Within r2SCAN+U+rVV10, TlMnSnCl5 (C2/c) is found to have a volume of 30.2 Å^3/atom.
Within hybrid DFT (HSE06), aluminum-site iron in alpha-Al₂O₃ (R3̄c) is found to have a net spin moment at charge +2 of 3 μ_B, a net spin moment at charge +1 of 2 μ_B, a net spin moment at charge 0 of 5 μ_B, a net spin moment at charge -1 of 4 μ_B and a net spin moment at charge -2 of 3 μ_B.
Within DFT (r2SCAN), La₂Mg₄PdAu (Amm2) is found to have a C11 of 75.1 GPa, a C12 of 49.3 GPa, a C13 of 31.6 GPa, a C22 of 78.4 GPa, a C23 of 46.4 GPa and a C33 of 98.1 GPa.
La₂AsSe (P4/mmm) was studied in r2SCAN+D3(BJ), where its volume equals 28.6 Å^3/atom.
antiperovskite Sr₃SnO was studied in SOGGA11-X, where its calculated VBM–CBM gap equals 1.45 eV.
Within DFT (r2SCAN), LaZrFe₂Ge₂C (Cm) is found to have an E_form of -0.44 eV atom⁻¹.
Within DFT (r2SCAN), Pb₂FeWO₆ (Fm3̄m) is found to have a calculated VBM–CBM gap of 0.00 eV.
Within SCAN+rVV10, ordered InZrSe₁.₅S₁.₅ (Pm) (+3% biaxial strain in the (001) plane) is found to have a density of states within about 0.2 eV of the Fermi energy of 0.668 states/eV per atom.
Cu₅V₂O₈ (P4̄) was studied in r2SCAN+U, where its maximum local magnetic moment equals 0.29 μ_B, its saturation magnetization equals 0.06 T, its absolute DOS spin polarization at EF equals 100 % and its energy of the lowest non-ferromagnetic order relative to the ferromagnetic state equals 5 meV per magnetic atom.
TiNiH3 (Cmcm) was studied in DFT (r2SCAN), where its position of the reflectivity dip equals 410 nm and its R at the reflectance dip equals 34 %.
Th₂N₂Te (I4/mmm) was studied in r2SCAN+SOC, where its undoped electrical conductivity over relaxation time at 900 K equals 0.00021 ×10¹⁸ per Ω m s.
ordered Sr₀.₅Ca₀.₅O (I4₁/amd) (at 300 K) was studied in DFT (r2SCAN), where its median mean free path of heat-carrying phonons equals 86 nm, its median velocity of the phonons responsible for heat conduction equals 3.7 km/s and its κ-weighted median phonon relaxation time equals 15 ps.
Ga₃Al₃P₄Sb₂ (Pmm2) was studied in DFT (r2SCAN), where its mh* (harmonic average over directions) equals 0.278 m0.
Within hybrid DFT (HSE06), ordered Mg₀.₅Zn₀.₅Se₀.₃₇₅S₀.₆₂₅ (P1) is found to have an E_form of -1.22 eV atom⁻¹.
Within r2SCAN+rVV10, Cu₂InGeTe₄ (I4̄2m) is found to have a C_abs/V of a small sphere in water (400–700 nm) of 8.9 μm²/μm³ and a C_abs/V of a small sphere in water (700–1350 nm) of 5.3 μm²/μm³.
the Ge/ZnS₀.₃₇₅Se₀.₃₁₂₅Te₀.₃₁₂₅ heterojunction, (110) orientation, at the in-plane lattice constant of GaAs was studied in HSE06+SOC, where its VBM of Ge relative to ZnS₀.₃₇₅Se₀.₃₁₂₅Te₀.₃₁₂₅ equals 1.209 eV, its calculated band gap of Ge equals 0.711 eV and its calculated band gap of ZnS₀.₃₇₅Se₀.₃₁₂₅Te₀.₃₁₂₅ equals 2.063 eV.
Within DFT (r2SCAN), YRh₂In₂ (P2₁/m) is found to have a width of the hyperbolic region of 0.00 eV and a mean imaginary dielectric constant ε₂ due to interband transitions at wavelengths of 800 to 2500 nm of 33.
gillespite (BaFeSi₄O₁₀) was studied in r2SCAN+U, where its volume equals 14.4 Å^3/atom. Experiment gives it a volume of 14.19 Å³/atom (diffraction).
Within r2SCAN+rVV10 with HSE06 band edges, cesium-site barium in Cs₂GeCl₆ (Fm3̄m) (in the growth that favours it most) (remark: further charges may be stable) is found to have an energy of defect formation with the Fermi level at the gap centre of -0.24 eV.
ZrNbAs (I4/mmm) (-0.8% biaxial strain in the (001) plane) was studied in AM05, where its density of states within about 0.2 eV of the Fermi energy equals 0.543 states/eV per atom.
Within DFT (r2SCAN), MnNi₂Ir (P4/mmm) is found to have a Mn quadrupolar asymmetry parameter ηQ of 0.00, an electric field gradient Vzz at Ni of -1.71 ×10²¹ V/m² and a Ni quadrupolar asymmetry parameter ηQ of 0.01.
Ba₅SnBi₂ (Pnma) was studied in r2SCAN+rVV10, where its DOS effective mass md* of the conduction band equals 1.0 m0, its effective conduction band density of states (300 K) equals 2.6e+19 cm⁻³, its energy of the next conduction band above the lowest one equals 0.02 eV, its hole effective mass mh* equals 1.4 m0, its density of states effective mass of holes equals 2.8 m0 and its effective density of states in the valence band at 300 K equals 1.2e+20 cm⁻³.
the MgS₁₋ₓTeₓ (x = 0.0625)/MgS₁₋ₓSeₓ (x = 0.1875) heterojunction, (001) orientation, at the in-plane lattice constant of GaAs was studied in HSE06+SOC, where its CBM of MgS₀.₈₁₂₅Se₀.₁₈₇₅ relative to MgS₀.₉₃₇₅Te₀.₀₆₂₅ equals -0.018 eV, its VBM of MgS₀.₉₃₇₅Te₀.₀₆₂₅ relative to MgS₀.₈₁₂₅Se₀.₁₈₇₅ equals 0.493 eV, its calculated band gap of MgS₀.₉₃₇₅Te₀.₀₆₂₅ equals 3.631 eV and its calculated band gap of MgS₀.₈₁₂₅Se₀.₁₈₇₅ equals 4.106 eV.
Within r2SCAN+SOC, Mn₃Pd₄Ga (I4/mmm) is found to have a Pd orbital moment for magnetization along the c axis of 0.007 μ_B and an orbital moment of Pd for a-axis magnetisation of 0.006 μ_B.